1. Mo2AlN (#187): PBEsol+DMFT γ 6.468 mJ/(mol K²)
2. CoPt2Cu, (110) film, about 8 Å thick, with Al for the outermost Co: PBEsol+DMFT γ 43.28 mJ/(mol K²)
3. V2Pt3Zn (#123), -1.5% strain applied along the [001] axis: PBEsol+DMFT γ 12.036 mJ/(mol K²)
4. PdAg (#59): PBEsol+DMFT γ 1.334 mJ/(mol K²)
5. Hf4Ni3 (#191): PBEsol+DMFT γ 11.991 mJ/(mol K²)
6. Co5GaAl4 (#123): PBEsol+DMFT γ 10.34 mJ/(mol K²)
7. Pb2SnNb3O9 (#65): PBEsol+DMFT γ 17.28 mJ/(mol K²)
8. TaMoCN (#25): PBEsol+DMFT γ 0.960 mJ/(mol K²)
9. C54 TiSi2 (Fddd), -1.6% biaxial strain in the (100) plane: PBEsol+DMFT γ 2.814 mJ/(mol K²); vs expt.: TiSi2 (Fddd): Sommerfeld coefficient 3.36 mJ/(mol K²) (from 1.6 to 22 K, from the heat capacity, on a single crystal)
10. Fe2Ir4Pt3 (#12), fixed Fe2Ir4Ni3 cell: PBEsol+DMFT γ 46.530 mJ/(mol K²)
11. Mg3Sc4Ru (#123): PBEsol+DMFT γ 13.928 mJ/(mol K²)
12. Mn3Ir (#221): PBEsol+DMFT γ 31.456 mJ/(mol K²)
13. Y2Co3Ru3Ni4 (#191), superlattice, 2/2 stacking: PBEsol+DMFT γ 79.90 mJ/(mol K²)
14. IrCo (#70): PBEsol+DMFT γ 11.328 mJ/(mol K²)
15. TaV2N (#12), (010) surface, 8.7 Å thick: PBEsol+DMFT γ 7.976 mJ/(mol K²)
16. V2FeCo (#123), fixed Ti2FeCo cell: PBEsol+DMFT γ 59.32 mJ/(mol K²)